Simulation summary

Within HSE06 hybrid DFT, RuI2Br in Amm2 is found to have a calculated bandgap of 0.87 eV.
TaNbAl2 in P4/mmm was studied in r2SCAN meta-GGA, where its calculated bandgap equals 0.00 eV.
tin niobate (SnNb2O6) in R3m was studied in GW (G0W0@r2SCAN), where its calculated bandgap equals 3.70 eV. Experiment gives SnNb2O6 (C2/c) an optical gap of 2.3 eV (powder, diffuse reflectance).
Ba3Zn2NpO9 in P-3m1 was studied in r2SCAN meta-GGA, where its calculated bandgap equals 0.00 eV.
Within HSE06 hybrid DFT, RbAu2PS4 in I222 is found to have a calculated bandgap of 2.35 eV.
C16H11N3 in P-1 was studied in M08-SO, where its calculated bandgap equals 4.81 eV.
KMnBr3 in Pnma was studied in HSE06 hybrid DFT, where its calculated bandgap equals 4.30 eV.
Within HSE06 hybrid DFT, MnFeZn4 in Immm (+1.12% shear strain between [100] and [001]) is found to have a calculated bandgap of 0.00 eV.
Ta4CN in P-3m1 was studied in r2SCAN+rVV10, where its calculated bandgap equals 0.00 eV.
CuIrF6 in C2/c was studied in HSE06 hybrid DFT, where its calculated bandgap equals 2.00 eV.
RbHoSe2 in R-3m was studied in HSE06 hybrid DFT (remark: 4f levels left out), where its calculated bandgap equals 2.72 eV.
Mo2TeS3 in P3m1 was studied in r2SCAN+rVV10, where its calculated bandgap equals 0.27 eV.
V2CoIrSi2 in P-4m2 (uniaxial strain ∥ [110]: -1%) was studied in B1WC, where its calculated bandgap equals 1.05 eV.
Within HSE06 hybrid DFT, Na2HoTmSe4 in P2/m (remark: 4f levels left out) is found to have a calculated bandgap of 2.66 eV.
SrCaPd2Al4Si2 in C2 (+2.4% biaxial strain in the (100) plane) was studied in GGA-PBEsol, where its calculated bandgap equals 0.00 eV.
Li2SrZrO4 in I-42m was studied in HSE06 hybrid DFT, where its calculated bandgap equals 6.04 eV.
Within HSE06 hybrid DFT, AgPdF4 in C2/c is found to have a calculated bandgap of 2.01 eV.
Within BLYP, TaCo2Al in Fm-3m ((001) in-plane biaxial strain of +1%, no out-of-plane cell relaxation) is found to have a calculated bandgap of 0.00 eV.
Within HSE06 hybrid DFT, K2AgSbCl6 in P-1 is found to have a calculated bandgap of 2.65 eV.
C18H14O2Se2 in P-1 (+1.5% biaxial strain in the (010) plane, other dimensions held) was studied in DD-r2SCANH (remark: doubtful: the k-mesh, or the interpolation on it, may be too coarse), where its calculated bandgap equals 1.38 eV.
The (100) surface of Y2Rh2Zn in C2/c (4.8 Å film) was studied in HSE12s, where its calculated bandgap equals 0.00 eV.
BaMg2O3 in Immm was studied in HSE06 hybrid DFT, where its calculated bandgap equals 4.74 eV.
hexagonal gallium monotelluride was studied in HSE06+D3, where its calculated bandgap equals 0.58 eV. Measurements on GaTe (P63/mmc) find a smallest direct gap of 1.45 eV (film, optical transmission).
BiGaO3 in Cmc21 was studied in HSE06 hybrid DFT, where its calculated bandgap equals 4.09 eV.